Computed values

formula  symmetry  system  method  remark  result  experimental value
TaNbP2  Pmm2  -  hybrid DFT (HSE06)  -  lowest optical phonon at the zone centre (negative if imaginary) 84.52 cm⁻¹  -
C8H18Cl2N2O2Zn  P-1  -  r2SCAN+rVV10  -  electron mass (at 20° from [1−10]) 1.4 m_e; electron mass (at 18° from [110]) 1.6 m_e; electron mass (at 13° from the normal to the ab plane) 2.8 m_e  -
SrYAg10 intermetallic  Pmmm  -  DFT (r2SCAN)  -  resistivity times mean free path along worst axis 19.5 ×10⁻¹⁶ Ω m²  -
Pd2CuAl3 intermetallic  P4/mmm  -  r2SCAN+rVV10  -  formation energy -0.68 eV/atom  -
petzite (Ag3AuTe2)  -  -  r2SCAN+rVV10  -  bulk modulus 53 GPa  bulk modulus = 52 GPa (cubic petzite, powder, high-pressure XRD)
chalcopyrite CdSnP2  I-42d  holes  r2SCAN + SOC  The undoped crystal's own electrons and holes change the coefficient by 10 μV/K or more up to 10¹⁸ per cm³ at 900 K, and the second set's often at heavier doping and lower temperature too. Those values hang on the gap, and on giving electrons and holes the same relaxation time. r2SCAN usually makes a gap too narrow. HSE06 gives these bands a gap of 1.24 eV  Seebeck coefficient at 600 K (doping 1e+18 per cm³) 599 μV/K; Seebeck coefficient at 600 K (doping 1e+19 per cm³) 404 μV/K; Seebeck coefficient at 600 K (doping 1e+20 per cm³) 227 μV/K; Seebeck coefficient at 600 K (doping 1e+21 per cm³) 90 μV/K  -
Zr2MnTi3Nb3Au3  Cmm2  -  DFT (r2SCAN)  -  density 9.660 g/cm³; mean distance to the nearest neighbour 2.793 Å; lattice constant a 4.703 Å; lattice constant b 14.19 Å; lattice constant c 6.442 Å; mean distance from Mn to its 14 nearest neighbours 3.053 Å  -
Zr6Rh16Si7  Fm-3m  -  DFT (r2SCAN)  -  field gradient Vzz (Zr) 4.68 ×10²¹ V/m²; field gradient's asymmetry (Zr) 0.00; quadrupole coupling size (Zr) 19.9 MHz; highest NQR line (Zr) 5.98 MHz  -